Sr4Ta2O9 (strontium tantalum oxide) (P-3c1, trigonal)
functional: an estimate of Ce³⁺'s light (PBEsol ΔSCF and a learned potential's force constants)
Ce(III) luminescence Stokes shift (est.): 0.48 eV
est. emission FWHM per band (Ce³⁺ doublet, 300 K): 285 meV

ZrPtIn intermetallic (P-62c, hexagonal)
functional: r²SCAN
formation enthalpy: -0.9 eV per atom

Sr2Al6O11 (strontium aluminum oxide) (Pnnm, orthorhombic), O monovacancy, 8h site at (0.15, 0.95, 0.16), under the most favorable growth conditions for the defect
functional: r²SCAN with HSE06 band edges
remark: further charges may be stable
defect formation energy ΔH_D,q (q = +2, E_F = E_V): -5.54 eV
defect formation energy ΔH_D,q (q = +1, E_F = E_V): -2.40 eV
defect formation energy ΔH_D,q (q = 0, E_F = E_V): 1.31 eV

CuZnAlSe3 (C2221)
functional: r²SCAN
formation enthalpy: -0.8 eV per atom

W2Ir3Ga intermetallic (P4/mmm, tetragonal)
functional: r²SCAN
optical absorption per unit volume of a small spherical particle in water between 400 and 700 nm: 9.5 μm²/μm³
optical absorption per unit volume of a small spherical particle in water between 700 and 1350 nm: 4.5 μm²/μm³

Ti4Ge2N7 (R-3m, rhombohedral)
functional: r²SCAN+rVV10
ρ_calc: 5.35 g/cm^3
energy relative to the most stable decomposition products: 44 meV atom⁻¹
energy of cohesion: 6.03 eV per atom
total DOS at the Fermi energy: 0.25 per eV per atom

CsAgAl2Cl8 (cesium silver aluminum chloride) (P-3, trigonal)
functional: r²SCAN+rVV10
n-type DOS effective mass: 0.49 mₑ
effective conduction band density of states (300 K): 8.6e+18 cm^-3
energy offset of the second conduction band from the first: 1.68 eV
hole effective mass m_p*: 8.0 mₑ
hole DOS effective mass: 13 mₑ
VB effective density of states at room temperature: 1.2e+21 cm^-3

Ag2CuAsO4 (P1, triclinic)
functional: r²SCAN
remark: signs depend on the cell's orientation
electronic contribution to the Pockels coefficient r11: 24.6 pm/V
electronic contribution to the Pockels coefficient r53: 15.3 pm/V
electronic contribution to the Pockels coefficient r62: 9.29 pm/V
electronic contribution to the Pockels coefficient r31: 16.5 pm/V
electronic contribution to the Pockels coefficient r22: -12.3 pm/V
electronic contribution to the Pockels coefficient r42: -6.21 pm/V

WO(P2O7) (Pnma, orthorhombic), electrons
functional: r²SCAN + SOC
thermopower at 600 K for a doping level of 1e+18 cm⁻³: -758 μV K⁻¹
thermopower at 600 K for a doping level of 1e+19 cm⁻³: -560 μV K⁻¹
thermopower at 600 K for a doping level of 1e+20 cm⁻³: -361 μV K⁻¹
thermopower at 600 K for a doping level of 1e+21 cm⁻³: -157 μV K⁻¹

Ti6PtGe2 (titanium platinum germanide) (P-62m, hexagonal), (10-10) surface, 18.6 Å thick
functional: LDA
near-Fermi-level density of states (DOS, window half-width ≈ 0.2 eV): 1.201 states/eV per atom

RbAg3ZrS4 (P-43m)
functional: HSE
calculated VBM–CBM gap: 2.4 eV

TiTaCu intermetallic (P4/nmm, tetragonal)
functional: HISS+SOC
near-Fermi-level density of states (DOS, window half-width ≈ 0.2 eV): 0.748 states/eV per atom

molybdenum diarsenide (C2/m, monoclinic)
functional: r²SCAN
optical dielectric constant (real part, 633 nm): 17
imaginary part of the dielectric function at 633 nm: 16

K2GaAlSn4 intermetallic (Cc, monoclinic), temperature: 600, bands: hse06, carriers: holes, doping: 19
functional: AMSET without the carriers' screening of phonons (r²SCAN's bands fitted to HSE06's, with spin-orbit coupling)
fraction of hole scattering due to polar phonons in the pure crystal at 600 K: 73 %
hole POP scattering rate at 600 K (undoped crystal): 18.9 per ps
AMSET-predicted p-type electrical conductivity at a carrier density of 10¹⁹ cm⁻³ and T = 600 K: 278 S/cm
p-type Seebeck coefficient S (10¹⁹ cm⁻³, 600 K, AMSET): 314 μV K⁻¹

Ra2SrPuO6 (P21/c)
functional: r²SCAN+U
Pu–O nearest-neighbor distance: 2.07 Å
Sr–O nearest-neighbor distance: 2.45 Å
Ra–O nearest-neighbor distance: 2.78 Å

BaMg3 intermetallic (Pmmm, orthorhombic)
functional: MS-PBEl
atomic volume: 32 Å³/atom

Be2SiC2 (P-4m2)
functional: r²SCAN
G: 232 GPa
modulus of elasticity: 513 GPa

BaMg3(CO3)4 (R32, rhombohedral), Ni incorporated on the Mg sublattice
functional: r²SCAN with HSE06 band edges
remark: further charges may be stable
spectral width of the emission at room temperature (h⁺ capture, initial q = -1): 0.80 eV

AgV6O15 (silver vanadium oxide) (P-1, triclinic)
functional: HSE
largest unsigned sphere-projected magnetic moment among vanadium sites: 0.29 μ_B

Zr2AlGe3 (zirconium aluminum germanide) (Amm2, orthorhombic)
functional: r²SCAN
unscreened free-carrier plasma energy ħω_p: 3.55 eV
lowest bare plasma energy over all polarisations: 2.65 eV
lowest plasmon excitation energy: 17.64 eV
solar absorptivity of the opaque material: 46 %
VLT (10 nm film): 19 %
energy width ΔE of the hyperbolic window: 0.00 eV

Cr2Co3Sn2 intermetallic (R3m, rhombohedral), biaxially strained by +1% in the (0001) plane
functional: GGA-PBEsol
out-of-plane strain normal to (0001): -0.771 %

HoSeF (Pnma)
functional: r²SCAN
splitting of the top two valence bands: 0.00 eV

Cd4HgS4Se (Cm, monoclinic)
functional: r²SCAN
calculated lowest direct bandgap: 0.939 eV

Ba3Ru2O9 (barium ruthenium oxide) (R-3c, rhombohedral)
functional: r²SCAN
highest magnetic moment on any atom: 0.94 μ_B
saturation magnetisation μ_0M_s: 0.23 T
ferromagnetic stabilization energy relative to the lowest competing magnetic order: 9 meV per magnetic atom

Ba2HoTaO6 (I4/m)
functional: r²SCAN
average Ba vibrational frequency ω_av: 96 cm⁻¹
average Ho vibrational frequency ω_av: 152 cm⁻¹
average Ta vibrational frequency ω_av: 182 cm⁻¹
average O vibrational frequency ω_av: 373 cm⁻¹

Bi8Ti4O21 (bismuth titanium oxide) (C2, monoclinic)
functional: r²SCAN
spontaneous polarization P_s: 56.7 μC/cm2
barrier height for polarisation switching, upper bound: 30.4 meV atom⁻¹
polar double-well depth (upper bound): 30.4 meV atom⁻¹
upper limit of the intrinsic coercive field: 9.9 MV/cm
nonpolar reference energy per atom above the polar state: 30.4 meV atom⁻¹

BaMnAs2O8 (C2/m), (100) surface, 12.1 Å film
functional: GGA-PBEsol
remark: not the ground state
surface EA: 6.1 eV

dicalcium hexaborate (P21/c, monoclinic), B monovacancy, 4e (0.2, 0.24, 0.31)
functional: r²SCAN with HSE06 band edges
remark: further charges may be stable
(2+/3+) triple donor level above the valence band: 0.04 eV
(2+/3+) triple donor level below the conduction band: 7.48 eV
(+/2+) double donor level above the valence band: 0.44 eV
(+/2+) double donor level below the conduction band: 7.08 eV
(0/+) donor level above the valence band: 1.92 eV
(0/+) donor level below the conduction band: 5.60 eV

a-Tm0.8Y0.2O1.5 deposited on GaN
functional: dielectric-dependent PBE0
remark: a learned potential made the glass; 4f levels left out
calculated gate dielectric bandgap: 5.698 eV

Eu3MnO6 (R-3)
functional: HSE
largest unsigned sphere-projected magnetic moment among europium sites: 6.14 μ_B
largest unsigned sphere-projected magnetic moment among manganese sites: 2.95 μ_B

SrBiF5 (C2/c)
functional: r²SCAN
hole mass 18° off the bc-plane normal: 1.1 mₑ
hole band mass in a direction inclined at 18° to [001]: 2.7 mₑ

calcium hydrogen difluoride (Fddd, orthorhombic), electrons
functional: r²SCAN + SOC
thermopower at 900 K for a doping level of 1e+18 cm⁻³: -566 μV K⁻¹
thermopower at 900 K for a doping level of 1e+19 cm⁻³: -369 μV K⁻¹
thermopower at 900 K for a doping level of 1e+20 cm⁻³: -182 μV K⁻¹